DFT results

## KO2Cl (C2/c)
r²SCAN results
V/N: 19.6 Å³/atom
observed: KO2Cl (Cmcm): volume = 18.07 Å³/atom (293 K, diffraction)

## La2O2Te (I4/mmm), uniaxially strained by +2.25% along [110]
r²SCAN results
V/N: 22.6 Å³/atom
observed: unstrained La2O2Te (I4/mmm): volume = 22.13 Å³/atom (diffraction)

## Na2BeGeSe4 (I-4)
r²SCAN results
V/N: 24.2 Å³/atom

## CaPdAlGe (R3m)
GGA-PBEsol results
V/N: 20.4 Å³/atom

## CaLa2VO6 (P21/c)
r²SCAN+U results
V/N: 13.4 Å³/atom

## C10H9Cl2N3Zn (P-1)
r²SCAN+rVV10 results
V/N: 10.9 Å³/atom

## V5S4Se6 (P3m1)
r²SCAN+D3(BJ) results
V/N: 18.5 Å³/atom

## rock salt HfC
PET-OMATPES (a learned potential that was trained on r²SCAN), at its own relaxed structure and not DFT's results
V/N: 12.4 Å³/atom

## InGa2NAsP (Cm)
GGA-PBEsol results
V/N: 19.3 Å³/atom

## Ti2NbAl3 (Cmmm)
HSE results
V/N: 16.1 Å³/atom

## Ba2SnTiO6 (Fm-3m)
GGA-PBEsol results
V/N: 13.3 Å³/atom

## Cd4BeSeTe4 (I-4m2)
PET-OMAD-S (machine-learned potential) results
V/N: 30.3 Å³/atom

## SrPd2SbAs (P4/nmm)
r²SCAN results
V/N: 21.8 Å³/atom

## GaIn3As4 (P2/m)
LDA results
V/N: 21.5 Å³/atom

## Heusler Fe2GaV, biaxial ε_∥ = -1.5%, (001) plane
r²SCAN+SOC results
V/N: 11.1 Å³/atom

## Sn3GeSi6 (R3m)
HSE results
V/N: 24.5 Å³/atom